Simulation summary

orthorhombic TaSi$_{2}$ (Fddd) | r2SCAN, Reuss's bound at 300 K | Reuss bulk modulus K$_{R}$ at room temperature (r2SCAN): 154.7 GPa; vs lab value: TaSi2 (P6422): bulk modulus = 192.5 GPa (295 K, resonant ultrasound spectroscopy)
orthorhombic Pr$_{4}$CoNi (Pmc2$_{1}$) | r2SCAN, Reuss's bound at 300 K | Reuss bulk modulus K$_{R}$ at room temperature (r2SCAN): 44.2 GPa
cubic Sc$_{3}$InO (Pm$\bar{3}$m) | r2SCAN+rVV10, Reuss's bound at 300 K | Reuss bulk modulus K$_{R}$ at room temperature (r2SCAN): 102.3 GPa